DFT results

Task: estimate the HSE06 result for AuNa₂O (#58).
Answer: calculated band gap 1.74 eV

Task: estimate the r2SCAN result for AuHf₂ (#139) (under biaxial strain of +2.4% in the (001) plane).
Answer: calculated band gap 0.00 eV

Q: What does r2SCAN+rVV10 give for ZrSiTe (P4/nmm)?
A: The density is 6.12 g/cm³, the energy above competing phases is -46 meV/atom, the cohesive energy is 5.35 eV/atom and the states at Fermi level is 0.21 per eV per atom.
In experiments on ZrSiTe (P4/nmm), the density is 6.309 g/cm³ (tetragonal, X-ray density from lattice parameters).

Task: estimate the PBEsol result for Al₂Ba₅BiZn₃ (#187).
Answer: formation energy -0.40 eV/atom

Q: What does G0W0 from r2SCAN give for CsCd(NO₂)₃ (cesium cadmium nitrite) (#146)?
A: The least direct gap by G0W0 from r2SCAN is 5.69 eV and the excess of the least direct gap over the band gap by G0W0 from r2SCAN is 0.03 eV.

Q: What does PBEsol give for Ge3Si (P-4m2) (+4.5% uniaxial strain along [001])?
A: The elastic constant C44 is 60.01 GPa, the energy relative to the unstrained cell is 14.08 meV/atom, the uniaxial stress, positive in tension is 4.699 GPa, the Poisson's ratio (Hill average) is 0.195, the longitudinal speed of sound in a polycrystal is 5.466 km/s and the transverse speed of sound in a polycrystal is 3.363 km/s.

Q: What does r2SCAN give for Li2MgS2 (P-3m1)?
A: The volume is 16.1 Å³/atom.

Q: What does r2SCAN+U+rVV10 give for brownmillerite-type Ca₂GaMnO₅ (#46)?
A: The density is 4.33 g/cm³, the energy above competing phases is -8 meV/atom and the states at Fermi level is 0.06 per eV per atom.

Task: estimate the EAM (force field) result for ω-Zr (P6/mmm).
Answer: lowest optical phonon at the zone centre (negative if imaginary) -63.99 cm⁻¹

Task: estimate the r2SCAN+rVV10 result for Ba3PtPo2 (P-3m1).
Answer: volume 40.6 Å³/atom

Task: estimate the r2SCAN+rVV10 result for As₂O₃ (arsenic(III) oxide) (#9).
Answer: density 4.14 g/cm³, energy above competing phases 8 meV/atom and cohesive energy 4.22 eV/atom
In experiments on As2O3 (arsenolite, Fd-3m), the cohesive energy is 4.1007 eV per atom (0 K). In experiments on As2O3 (phase not stated), the density is 3.865 g/cm³ (289 K, specific gravity 60/60 F).

Q: What does r2SCAN give for BiInTl (#194)?
A: The density is 9.73 g/cm³, the energy above competing phases is 28 meV/atom, the cohesive energy is 2.28 eV/atom and the states at Fermi level is 0.42 per eV per atom.

Q: What does r2SCAN+U fit to orders give for BaFe₂O₄ (barium monoferrite) (#182)?
A: The magnon bandwidth by the fit to orders is 144 meV, the Curie-Weiss temperature by the fit to orders is -1457 K, the magnon speed by the fit to orders is 46.4 km/s and the mean-field Néel temperature by the fit to orders is 1402 K.

Q: What does PBEsol give for face-centered cubic hafnium?
A: The elastic constant C44 is 66.37 GPa, the Poisson's ratio (Hill average) is 0.311, the longitudinal speed of sound in a polycrystal is 3.540 km/s, the transverse speed of sound in a polycrystal is 1.855 km/s and the elastic Debye temperature is 222.3 K.
When Hf (P63/mmc) is measured, the Poisson's ratio is 0.26 (293 K) and the longitudinal speed of sound is 3671 m/s, or 3.671 km/s. When Hf (hcp, P63/mmc) is measured, the transverse speed of sound is 2000 m/s, or 2 km/s. When Hf (hex, P63/mmc) is measured, the Debye temperature is 252 K.

Q: What does PBE give for cubic rubidium nickel fluoride?
A: The density is 4.76 g/cm³, the energy above competing phases is 8 meV/atom and the cohesive energy is 3.97 eV/atom.
Experimentally, RbNiF3 (6H, P63/mmc) has a density of 4.742 g/cm³ (single crystal, X-ray density, X-ray diffraction).

Q: What does r2SCAN+U+rVV10 give for CrOBr (chromium oxybromide) (#59)?
A: The volume is 17.4 Å³/atom.
When it is measured, the volume is 17.40 Å³/atom (diffraction).

Task: estimate the WC result for AlB2-type lutetium diboride.
Answer: density of states within about 0.4 eV of the Fermi level 0.274 states/eV per atom

Q: What does PBEsol give for AlGaIn₆N₈ (#8) (remark: doubtful: the gap is so narrow that the bands may be inverted)?
A: The mean electron effective mass is 0.04 m_e.

Q: What does r2SCAN give for B₅S₄Se (#2)?
A: The net magnetic moment is 0.00 μB/atom.

Q: What does rev-vdW-DF2 give for Mg2ZrBr6 (P3m1)?
A: The density is 4.42 g/cm³ and the energy above competing phases is 27 meV/atom.

Task: estimate the r2SCAN result for MgAl2S4 (Imma).
Answer: electronic permittivity by r2SCAN 5.29

Q: What does PET-OMat-S (machine-learned potential) give for N₄TiZr₃ (#65)?
A: The formation energy is -1.77 eV/atom.

Q: What does r2SCAN give for Mg3N2 (R-3c)?
A: The volume is 12.0 Å³/atom.

Task: estimate the r2SCAN result for SrHgPb (P63mc).
Answer: density 8.99 g/cm³, energy above competing phases -42 meV/atom, cohesive energy 2.28 eV/atom and states at Fermi level 0.12 per eV per atom